DFT results

Crystal; Symmetry; measured; Method; Remark; Result
cesium lead bromide (CsPbBr3); P4/mbm; -; r2SCAN + SOC; -; "intrinsic electrical conductivity in the a direction divided by the relaxation time at 600 K 3.5e-05 ×10¹⁸ per Ω m s; intrinsic electrical conductivity in the a direction divided by the relaxation time at 900 K 0.0022 ×10¹⁸ per Ω m s; undoped conductivity σ along lattice vector c divided by scattering time τ at 600 K 5.1e-05 ×10¹⁸ per Ω m s; undoped conductivity σ along lattice vector c divided by scattering time τ at 900 K 0.0033 ×10¹⁸ per Ω m s"
Sn4Te4SeS; P2/m; -; DFT-LDA; without LO-TO splitting; highest Γ-point phonon frequency 176 cm⁻¹
diaspore (AlO2H); -; shear modulus = 117.2 GPa (by Brillouin spectroscopy, on a single crystal); revPBE; -; "shear modulus of a randomly oriented polycrystal 103 GPa; isotropic Young's modulus 243 GPa; Poisson's ratio of a randomly oriented polycrystal 0.183; stiffness matrix element C11 273 GPa; stiffness matrix element C12 85.5 GPa; stiffness matrix element C13 51.9 GPa"
Al3SbO7; R3m; -; DFT-LDA; -; hole eff. mass (directional harmonic avg.) 2.467 m_0